{"compound": "monoclinic manganic fluoride", "space_group": "C2/c", "method": "r2SCAN+U", "cell volume per atom [Å^3/atom]": 12.7, "experiment": "volume = 12.55 Å³/atom (diffraction)"}
{"compound": "trigonal intermetallic Pt7Pd2", "space_group": "P-31m", "method": "WC", "density of states within about 0.2 eV of the Fermi energy [states/eV per atom]": 1.880}
{"compound": "orthorhombic Ag2SnSe2S", "space_group": "Cmc21", "system": "neutral S vacancy, at the S-rich extreme", "method": "r2SCAN+rVV10", "defect formation energy [eV]": 1.70}
{"compound": "gallium mononitride", "system": "Al–F defect pair (Al_Ga–F_N)", "method": "r2SCAN", "relative energy of the most stable configuration found at 3.23 Å separation (q = +2, closest pair set to zero) [eV]": -0.05, "relative energy of the most stable configuration found at 3.73 Å separation (q = +2, closest pair set to zero) [eV]": -0.04, "relative energy of the most stable configuration found at 3.74 Å separation (q = +2, closest pair set to zero) [eV]": -0.04, "relative energy of the most stable configuration found at 4.54 Å separation (q = +2, closest pair set to zero) [eV]": -0.03}
{"compound": "tetragonal Cu2HgSiTe4 (001)/orthorhombic InBr (110) stack, coincidence cell 2", "method": "r2SCAN+rVV10 with HSE06 band edges", "valence-band edge of Cu2HgSiTe4 above that of InBr [eV]": 0.0372, "conduction-band edge of Cu2HgSiTe4 above that of InBr [eV]": -0.575}
{"compound": "orthorhombic VP2O7", "space_group": "Fdd2", "method": "r2SCAN+U", "remark": "without LO-TO splitting", "highest Γ-point phonon frequency [cm^-1]": 1355}
{"compound": "amorphous Si-Al-O-N (cation ratio Si:Al = 62:38, N/(N+O) = 0.43)", "method": "r2SCAN+rVV10", "remark": "a learned potential made the glass; this method failed its lab check; its conductivities tend to be low", "κAF at room temperature [W/(m K)]": 1.27, "thermal diffusivity D at room temperature [mm²/s]": 0.594}
{"compound": "trigonal ordered Mg0.8Cd0.2Te", "space_group": "P3m1", "method": "HSE06", "calculated energy band gap [eV]": 2.44}
{"compound": "GaAlAsP", "space_group": "R3m", "method": "r2SCAN", "hull distance [meV/atom]": 32, "cohesive energy [eV/atom]": 3.74, "density ρ [g/cm³]": 3.90}
{"compound": "tetragonal ordered K0.25Na0.75H", "space_group": "I4/mmm", "method": "r2SCAN", "electron effective mass m* [mₑ]": 0.51}
{"compound": "monoclinic copper magnesium aluminum oxide Cu3MgAl2O6", "space_group": "C2/m", "method": "r2SCAN", "bulk modulus B0 [GPa]": 167}
{"compound": "trigonal Cd5ZnS3Se3", "space_group": "P3m1", "method": "SevenNet-l3i5 (machine-learned potential)", "remark": "without LO-TO splitting", "highest Γ-point phonon frequency [cm^-1]": 266}